DFT results

According to vdW-DF-cx, C40 VSi₂ has a longitudinal elastic wave velocity of 9.03 km/s, a transverse acoustic velocity of 5.68 km/s and a Debye temperature of 800 K. Experiment gives it a longitudinal speed of sound of 8.76 km/s (by ultrasonic measurement), a transverse speed of sound of 5.535 km/s (ultrasonic) and a Debye temperature of 560 K (calorimetric).